First-principles data

We ran r2SCAN meta-GGA on BaNiP2 (#63) and found that its crystal density is 4.32 g/cc, its E_hull (compound itself excluded from the hull) is 17 meV/atom and its cohesive energy E_c is 4.29 eV per atom. We ran PBEsol+D3 on 2H-tin disulfide (uniaxial [1-100] strain of -2.25%) and found that its E_strained − E_unstrained is 4.073 meV/atom and its uniaxial stress σ (positive in tension) is -2.703 GPa. We ran r2SCAN+U on Ni5HfO4(BO3)2 (#62) (remark: the magnetic order is undecided) and found that its site magnetic moment (max.) is 1.69 μ_B. We ran PET-OMAD-S (machine-learned potential) on Li4Zn4PN3 (#215) and found that its formation energy from the elements is -0.3 eV per atom. When UMnSbN (P4/nmm) is calculated with r2SCAN+rVV10, the crystal density is 9.40 g/cc, the E_hull (compound itself excluded from the hull) is 44 meV/atom, the cohesive energy E_c is 5.22 eV per atom and the DOS(E_F) is 0.79 per eV per atom. We ran HSE06 hybrid DFT on Mg5Ni2Fe5O7 (P4/mmm) and found that its bandgap calculated with the HSE06 hybrid functional is 0.00 eV. We ran r2SCAN+rVV10 on Cs2PdCl6 (I4/mmm) and found that its atomic volume is 28 Å³/atom. We ran PW91 on ordered Cd0.5Hg0.5S0.5Se0.5 (#156) and found that its lowest zone-center optical phonon frequency (negative if imaginary) is 27.93 1/cm. When rock-salt magnesium selenide (#225) is calculated with PBEsol+D3, the m_e* is 0.29 m_0. We ran r2SCAN meta-GGA on Li8TeO3 (#221) and found that its atomic volume is 12 Å³/atom. We ran r2SCAN meta-GGA on D022 titanium trialuminide and found that its crystal density is 3.41 g/cc, its E_hull (compound itself excluded from the hull) is 9 meV/atom and its DOS(E_F) is 0.40 per eV per atom. Measurements on it find a density of 3.36 g/cm³. We ran r2SCAN+rVV10 on Li2MgBr4 (#121) and found that its calculated energy band gap is 5.2 eV. When antifluorite Na2S (Fm-3m) (-1% biaxial strain in the (001) plane) is calculated with r2SCAN+D4, the atomic volume is 22 Å³/atom. In experiments on unstrained Na2S (Fm-3m), the volume is 23.39 Å³/atom (diffraction). When BaSrCdSb2 (#36) is calculated with HSE06 hybrid DFT, the total magnetic moment per atom is 0.0 μB/atom. We ran rSCAN on beta-lithium antimonide and found that its calculated minimum direct band gap is 2.858 eV. In experiments on Li3Sb (Fm-3m), the smallest direct gap is 3.1 eV (film, optical). When ordered Cd0.5Zn0.5Te (#160) is calculated with r2SCAN+rVV10, the static dielectric constant κ is 11. When GaYN2 (#115) is calculated with PBE0@PBE, the calculated minimum direct band gap is 3.638 eV. When a two-dimensional crystal of WSSe (-0.8% in-plane biaxial strain) is calculated with Stillinger-Weber (force field), the lowest zone-center optical phonon frequency (negative if imaginary) is 201.6 1/cm. We ran r2SCAN meta-GGA on YWN3 (R3c) and found that its crystal density is 8.55 g/cc and its cohesive energy E_c is 6.47 eV per atom. We ran VASP (PBEsol with hybrid band edges) on a 4H-SiC crystal grown in hydrogen (10^−1 bar, 2000 °C, anion share 0.5) with Al incorporated at 10^18.3 cm⁻³ and then heat-treated at 1200 °C (remark: hydrogen from H2 or its compound with the anion, whichever gives it the lower chemical potential) and found that its log₁₀(p/cm⁻³) is 16.07, its acceptor ionization energy E_A is 0.354 eV, its log10 of the number of compensating elementary charges per cm³ is 15.09, its solid solubility as log10(atoms/cm³) is 20.01 and its supersaturation Δμ is -1.29 eV. When Rb2Li2HfSe4 (#21) (temperature: 300) is calculated with r2SCAN meta-GGA, the relative weight of four-phonon processes in the scattering of heat-conducting phonons at 300 K (r2SCAN Boltzmann transport) is 27 % and the phonon mean free path at which the normalized cumulative κ_L reaches 0.5 (BTE with r2SCAN, T = 300 K) is 7.1 nm. We ran r2SCAN+rVV10 on KAg2NbSe4 (#121) and found that its crystal density is 5.06 g/cc, its E_hull (compound itself excluded from the hull) is 80 meV/atom and its cohesive energy E_c is 3.78 eV per atom. We ran derived from our DFT code (r2SCAN) and from Eliashberg theory (on PBEsol's linear response) on ZrRhGe (#189) and found that its μ₀H_c(0 K) is 80 mT. We ran DFT (PBE) on SmMn2SiC (#63) (remark: 4f levels left out) and found that its calculated energy band gap is 0.0 eV. We ran r2SCAN meta-GGA on ordered Cs0.2Li0.8Cl (#38) and found that its crystal density is 2.40 g/cc, its E_hull (compound itself excluded from the hull) is 11 meV/atom and its cohesive energy E_c is 3.45 eV per atom. We ran r2SCAN+U on Rb3Ni2F8 (Pmma) and found that its calculated energy band gap is 1.1 eV. We ran r2SCAN meta-GGA on RbClF (#139) and found that its calculated lowest direct bandgap is 3.41 eV. We ran r2SCAN+rVV10 on Rb2PbO3 (#36) and found that its elastic shear modulus is 18 GPa and its modulus of elasticity is 48 GPa. When B1 scandium nitride is calculated with SevenNet-l3i5 (machine-learned potential) (remark: without LO-TO splitting), the highest phonon wavenumber at q = 0 (without LO–TO splitting) is 303 1/cm. Experimentally, ScN (Fm-3m) has a highest zone-centre phonon of 340.7 cm⁻¹ (film, spectroscopic ellipsometry). We ran r2SCAN's bands fitted to HSE06's (with spin-orbit coupling) on Ge2BiP3 (#62) (temperature: 300, bands: hse06, carriers: holes, doping: 19) and found that its E_g of the adopted band structure in HSE06 with spin-orbit interaction is 1.57 eV. When a two-dimensional crystal of SnBi2Te4 is calculated with DFT-LDA, the calculated energy band gap is 0.7 eV. We ran r2SCAN meta-GGA on HgCd3Te4 (I-42m) and found that its calculated energy band gap is 0.5 eV. When Cd0.75Hg0.25Te (alloy, F-43m) is measured, the optical gap is 1.03 eV (film, electrodeposited, annealed at 300 C, optical absorption).